DFT (PBEsol) run on cubic BaF2 (space group Fm-3m) finished: atomic volume = 19 Å^3/atom [expt.: volume = 19.86 Å³/atom (diffraction)]
HSE06 hybrid DFT run on B1 calcium selenide finished: theoretical Eg (direct) = 4.005 eV [expt.: smallest direct gap = 4.9 eV (at an unstated temperature)]
DFT (PBEsol) run on HfNbCSi (space group P4/mmm) finished: elastic modulus C13 = 62.22 GPa, elastic modulus C33 = 465.2 GPa, elastic modulus C44 = 71.61 GPa, ν_VRH = 0.256, longitudinal wave velocity of the polycrystalline aggregate = 6.044 km s⁻¹, S-wave velocity of the polycrystalline material = 3.462 km s⁻¹
r2SCAN meta-GGA run on tetragonal CrNi2B4 (space group P4_2/mmc, #131) finished: magnetic moment per atom = 0.0 μ_B/atom
HSE06 hybrid DFT run on SrTeO3 (space group R3m) finished: E_form = -1.8 eV atom⁻¹
r2SCAN meta-GGA run on tetragonal BaAs2O6 (space group I4_122, #98) finished: crystal density = 5.27 g/cc, energy above the convex hull of competing phases = 107 meV per atom, cohesive energy = 4.57 eV atom⁻¹
r2SCAN meta-GGA run on monoclinic BaPt2Sb2 (space group C2/m, #12) finished: solar absorptivity of a planar surface = 45 %, plasmonic FOM (−Re ε/Im ε) at 633 nm = 0.20, reflectivity R(λ = 633 nm) = 49 %, luminous transmittance in daylight (10 nm film) = 40 %, variation of reflectance R with polarisation at 633 nm = 5 points
DFT (PBEsol) run on HfPdSi (space group F-43m) finished: static k value = 21